{"compound": "BiGa4Mg5", "space_group": "P4/mmm", "method": "r2SCAN", "distance to the convex hull [meV/atom]": 114, "energy of cohesion [eV atom⁻¹]": 2.31, "N(E_F) [per eV per atom]": 0.37, "unenhanced Sommerfeld coefficient γ [mJ/(mol K²)]": 8.6, "density ρ [g/cc]": 4.97, "formation energy with SOC [eV atom⁻¹]": -0.088}
{"compound": "Al3Nb2", "space_group": "P4/m", "system": "with the lattice vectors of Zr2Al3", "method": "PBEsol+DMFT", "Sommerfeld coefficient γ [mJ/(mol K²)]": 9.090}
{"compound": "alpha-CdSO4", "space_group": "Pmn21", "system": "at 4 GPa", "method": "PET-OMAD-S (machine-learned potential)", "min. optical phonon freq. at Γ (imag. as negative) [cm⁻¹]": 60.48, "direction-averaged CLTE at 300 K [ppm/°C]": 6.971, "Grüneisen coefficient at a temperature of 300 K": 0.766, "C_p(300 K) [J/(mol K)]": 101.52, "S(298.15 K) [J/(mol K)]": 123.30, "experiment": "CdSO4 (Pmn21) at ambient pressure: heat capacity = 99.6 J/(mol K) (298.15 K, calorimetry); CdSO4 (rhomb, Pmn21) at ambient pressure: standard entropy = 123.1 J/(mol K) (298 K)"}
{"compound": "Fe4Ti2ZrAs4", "space_group": "Pm", "method": "r2SCAN", "distance to the convex hull [meV/atom]": 65, "energy of cohesion [eV atom⁻¹]": 4.70, "N(E_F) [per eV per atom]": 0.40, "unenhanced Sommerfeld coefficient γ [mJ/(mol K²)]": 10.4, "density ρ [g/cc]": 6.80}
{"compound": "ScMo2AlC2", "space_group": "P63/mmc", "method": "r2SCAN", "distance to the convex hull [meV/atom]": 3, "energy of cohesion [eV atom⁻¹]": 6.12, "N(E_F) [per eV per atom]": 0.51, "unenhanced Sommerfeld coefficient γ [mJ/(mol K²)]": 7.26, "density ρ [g/cc]": 6.26}
{"compound": "V3S2", "space_group": "I4/mmm", "system": "at 3 GPa", "method": "PBEsol+DMFT", "Sommerfeld coefficient γ [mJ/(mol K²)]": 9.070}
{"compound": "InZn2Rh5B2", "space_group": "P4/mbm", "method": "r2SCAN", "distance to the convex hull [meV/atom]": 83, "energy of cohesion [eV atom⁻¹]": 4.90, "N(E_F) [per eV per atom]": 0.26, "unenhanced Sommerfeld coefficient γ [mJ/(mol K²)]": 6.2, "density ρ [g/cc]": 9.90}
{"compound": "Ni5Al3Si2", "space_group": "Cmcm", "method": "r2SCAN", "distance to the convex hull [meV/atom]": 30, "energy of cohesion [eV atom⁻¹]": 4.91, "N(E_F) [per eV per atom]": 0.33, "unenhanced Sommerfeld coefficient γ [mJ/(mol K²)]": 7.7, "density ρ [g/cc]": 5.89}
{"compound": "Sc2S2Se", "space_group": "Immm", "method": "PBEsol", "min. optical phonon freq. at Γ (imag. as negative) [cm⁻¹]": 69.32, "average high-frequency dielectric constant": 9.292, "direction-averaged CLTE at 300 K [ppm/°C]": 9.928, "Grüneisen coefficient at a temperature of 300 K": 0.955, "C_p(300 K) [J/(mol K)]": 114.85, "S(298.15 K) [J/(mol K)]": 148.50}
{"compound": "RhNiSi4", "space_group": "P4/mmm", "method": "r2SCAN", "direction-averaged CLTE at 300 K [ppm/°C]": 8.407, "Grüneisen coefficient at a temperature of 300 K": 1.679, "C_p(300 K) [J/(mol K)]": 131.46, "S(298.15 K) [J/(mol K)]": 133.92}
{"compound": "Fe3Si4(010) surface", "space_group": "C2/m", "system": "5.4 Å thick", "method": "PBEsol+DMFT", "Sommerfeld coefficient γ [mJ/(mol K²)]": 95.69}
{"compound": "CuS", "space_group": "P42/mmc", "method": "PBEsol+DMFT", "Sommerfeld coefficient γ [mJ/(mol K²)]": 1.576}
{"compound": "Ag2CoSb8", "space_group": "P-1", "method": "PBEsol+DMFT", "Sommerfeld coefficient γ [mJ/(mol K²)]": 12.57}
{"compound": "GaBaSb", "space_group": "P3m1", "method": "PET-OMAD-S (machine-learned potential)", "min. optical phonon freq. at Γ (imag. as negative) [cm⁻¹]": 95.36, "direction-averaged CLTE at 300 K [ppm/°C]": 16.94, "Grüneisen coefficient at a temperature of 300 K": 1.364, "C_p(300 K) [J/(mol K)]": 74.73, "S(298.15 K) [J/(mol K)]": 138.48}
{"compound": "amorphous Ni78P14W8", "method": "r2SCAN", "remark": "a learned potential made the glass", "lattice vibrational entropy at 300 K [k_B per atom]": 3.51, "phonon zero-point energy [meV/atom]": 38.9}
{"compound": "C15 LaCo2", "space_group": "Fd-3m", "method": "PBEsol+DMFT", "Sommerfeld coefficient γ [mJ/(mol K²)]": 19.236}
{"compound": "ZnCuMg2", "space_group": "P4/mmm", "method": "r2SCAN", "distance to the convex hull [meV/atom]": 83, "energy of cohesion [eV atom⁻¹]": 2.27, "N(E_F) [per eV per atom]": 0.27, "unenhanced Sommerfeld coefficient γ [mJ/(mol K²)]": 2.56, "density ρ [g/cc]": 4.55}
{"compound": "CrMoTa4", "space_group": "P4/mmm", "method": "r2SCAN", "distance to the convex hull [meV/atom]": 44, "energy of cohesion [eV atom⁻¹]": 6.86, "N(E_F) [per eV per atom]": 0.82, "unenhanced Sommerfeld coefficient γ [mJ/(mol K²)]": 11.64, "density ρ [g/cc]": 14.61, "formation energy with SOC [eV atom⁻¹]": -0.049}
{"compound": "GaMgCa", "space_group": "P-62m", "method": "r2SCAN", "distance to the convex hull [meV/atom]": 0.0, "energy of cohesion [eV atom⁻¹]": 2.61, "N(E_F) [per eV per atom]": 0.62, "unenhanced Sommerfeld coefficient γ [mJ/(mol K²)]": 4.35, "density ρ [g/cc]": 3.06}
{"compound": "ZrMgN2", "space_group": "P3m1", "method": "r²SCAN, harmonic, at constant volume", "lattice specific heat at 298 K in the harmonic approximation (r2SCAN) [J/(mol K)]": 74.4}
{"compound": "HfTiMo2", "space_group": "P4/mmm", "method": "PBEsol+DMFT", "Sommerfeld coefficient γ [mJ/(mol K²)]": 18.384}
{"compound": "TaNbW2", "space_group": "Fm-3m", "method": "r2SCAN", "min. optical phonon freq. at Γ (imag. as negative) [cm⁻¹]": 153.4, "direction-averaged CLTE at 300 K [ppm/°C]": 5.432, "Grüneisen coefficient at a temperature of 300 K": 1.718, "C_p(300 K) [J/(mol K)]": 97.28, "S(298.15 K) [J/(mol K)]": 133.92}
{"compound": "NbFeCoAl", "space_group": "F-43m", "method": "r2SCAN", "distance to the convex hull [meV/atom]": 14, "energy of cohesion [eV atom⁻¹]": 5.19, "N(E_F) [per eV per atom]": 0.29, "unenhanced Sommerfeld coefficient γ [mJ/(mol K²)]": 2.76, "density ρ [g/cc]": 7.39}
{"compound": "Eu3In2O7", "space_group": "Cmc21", "method": "r2SCAN", "distance to the convex hull [meV/atom]": 0.0, "energy of cohesion [eV atom⁻¹]": 5.24, "N(E_F) [per eV per atom]": 1.00, "unenhanced Sommerfeld coefficient γ [mJ/(mol K²)]": 28.2, "density ρ [g/cc]": 7.74}